First-principles data

ordered K<sub>0.75</sub>Na<sub>0.25</sub>H (space group Pm-3m, cubic) by HSE06+D3 → volume 19.2 Å³/atom
Rh<sub>2</sub>KGe<sub>2</sub> (space group I4/mmm, tetragonal) by r2SCAN → energy of formation -0.51 eV/atom
tungsten dinitride(11-20) slab (space group P-6m2, hexagonal), film thickness 7.2 Å by HSEsol (remark: doubtful: the step to a band edge, which was taken from another method's bands, may not hold here) → calculated band gap 0.00 eV
Mg<sub>3</sub>Se<sub>5</sub>I<sub>4</sub> (space group C2, monoclinic) by HSE06+D3 → volume 31.0 Å³/atom
YRb<sub>3</sub>P<sub>2</sub> (space group Ibam, orthorhombic) by r2SCAN → density 2.98 g/cm³, energy above competing phases 8 meV/atom, cohesive energy 2.99 eV/atom
niobium dioxide chloride (space group Ama2, orthorhombic) by r2SCAN+rVV10 → energy of formation -2.51 eV/atom
nitric acid monohydrate (space group R3, rhombohedral) by optB86b-vdW → net moment 0.00 μB/atom
Rb<sub>6</sub>OSe<sub>2</sub> (space group P-3, trigonal) by HSE06+D3 → energy of formation -1.21 eV/atom
NbTi<sub>3</sub>CN<sub>3</sub> (space group P4mm, tetragonal) by r2SCAN+SOC → density of states within about 0.2 eV of the Fermi level 0.388 states/eV per atom
γ-TiCu (space group P4/nmm) by PBEsol → volume 13.8 Å³/atom; vs measured: volume = 14.22 Å³/atom (diffraction)
Cr<sub>3</sub>TeI<sub>3</sub>Br<sub>4</sub> (space group P3m1, trigonal) by r2SCAN+rVV10 → energy of formation -0.81 eV/atom
NiTiK<sub>2</sub>H<sub>6</sub> (space group P4/mmm, tetragonal) by r2SCAN+rVV10 → share of sunlight that a flat surface absorbs 62 %, plasmonic quality −ε1/ε2 at 1064 nm 0.91, reflectance at 1064 nm 66 %, transmittance of daylight through a film 10 nm thick 69 %, contrast of the reflectance between polarisations at 1064 nm 57 points
Si3H7O2(OH) (space group P1) by r2SCAN+D4 → density 1.39 g/cm³
Cs2Sc2Sn3O10 (space group C2/m), no spin by r2SCAN → calculated least direct gap 2.69 eV
zinc iodide (space group I-42d, tetragonal) by r2SCAN+rVV10 → density 4.89 g/cm³, energy above competing phases -167 meV/atom, cohesive energy 2.20 eV/atom; vs measured: ZnI2 (I41/acd): density = 4.666 g/cm³ (287.2 K), cohesive energy = 128.4 kcal/mol (298 K)
VTaBr<sub>6</sub> (space group P-31m, trigonal) by r2SCAN+rVV10 → net moment 0.00 μB/atom
Y<sub>2</sub>BrF<sub>5</sub> (space group P2<sub>1</sub>/c, monoclinic) by r2SCAN → volume 15.2 Å³/atom
MoWNb<sub>2</sub>S<sub>8</sub> (space group Cm, monoclinic), 2D sheet, thickness 1 layer by PBE+D3(BJ) → cleavage energy 0.59 J/m2
Ga<sub>3</sub>Li (space group Pm-3m, cubic) by PET-OMAD-S (machine-learned potential) → bulk modulus 65 GPa
CdLiKS<sub>2</sub> (space group I-4m2, tetragonal) by r2SCAN+rVV10 → density 3.25 g/cm³, energy above competing phases 26 meV/atom, cohesive energy 3.22 eV/atom
Si grown at 1100 °C and doped with B to 10^19.23 cm⁻³ by VASP (PBEsol with hybrid band edges) → log10 of the holes per cm³ 19.23, log10 of the compensating charge per cm³ 12.36, supersaturation -0.260 eV
Rb2MgSe2 (space group Ibam) by HSE06 → calculated least direct gap 3.51 eV
Nb<sub>3</sub>LaO<sub>6</sub> (space group Immm, orthorhombic) by r2SCAN → volume 12.8 Å³/atom
AlAsF<sub>6</sub> (space group R-3, rhombohedral), gap: G0W0 by the Bethe-Salpeter equation (on r2SCAN's bands) → binding energy of the lowest singlet exciton by the Bethe-Salpeter equation 1.600 eV, height of the first bright exciton above the lowest singlet 0.000 meV, total oscillator strength of the first bright exciton 6.84 per nm³, best-polarised oscillator strength of the first bright exciton 10.3 per nm³, height of the lowest singlet exciton above the lowest triplet 1722.1 meV